The electron affinity of potassium is 0.50 eV. What is the electron affinity of calcium? It is 0.025 eV. What is the electron affinity of scandium? It is 0.18 eV. The electron affinity of titanium is 0.076 eV. The electron affinity of vanadium is 0.53 eV. The electron affinity of chromium is 0.68 eV. Manganese has no positive electron affinity: its atomic anion is unbound. Iron's electron affinity is 0.15 eV. Tables give the electron affinity of cobalt as 0.66 eV. For nickel, the electron affinity is 1.16 eV.